We ran vdW-DF-cx on Mg3NSb [Pm-3m] and found that its volume is 17 Å³/atom.

We ran PBEsol on Sc8SnPb3N2 [Amm2] and found that its volume is 20 Å³/atom.

When C11H10CdN2O5 [P-1] is calculated with r2SCAN+rVV10, the volume is 10 Å³/atom.

We ran PET-OMat-S+D3(BJ) (machine-learned potential) on YHfNO2 [I212121] (at 10 GPa) and found that its volume is 12 Å³/atom.

When ZrSi2C3 [P3m1] is calculated with PET-OMAD-S (machine-learned potential), the volume is 12 Å³/atom.

We ran PBE+D3 on CsAg5Te3 [P42/mnm] and found that its volume is 26 Å³/atom. In experiments on it, the volume is 27.51 Å³/atom (diffraction).

When FeTaO4 [I41md] is calculated with r2SCAN+U, the volume is 11 Å³/atom.

We ran r2SCAN on Nb2FeNiSn2 [I-42d] and found that its volume is 18 Å³/atom.